Ga2La2Sr in P4/mbm, tetragonal
functional: DFT (r2SCAN)
volume: 31.1 Å³/atom

A15 V3Si
functional: DFT (PBEsol)
volume: 12.6 Å³/atom
experiment: volume 13.03 Å³/atom (diffraction)

RuNbTa2 in P4/mmm, tetragonal
functional: rev-vdW-DF2
volume: 16.6 Å³/atom

BiCaBaBr in R-3m, rhombohedral
functional: PET-OMat-S (machine-learned potential)
volume: 40.8 Å³/atom

Ir2Si3 in P-3m1
functional: DFT (r2SCAN)
volume: 14.5 Å³/atom

Ag3Ni2 in R-3m, rhombohedral
functional: EAM (force field)
volume: 15.1 Å³/atom

CaAg2HfF8 in Pmmm
functional: DFT (r2SCAN)
volume: 13.8 Å³/atom

AuRbCs2F6 in Fm-3m, cubic
functional: MACE-MPA-0 (machine-learned potential)
volume: 22.5 Å³/atom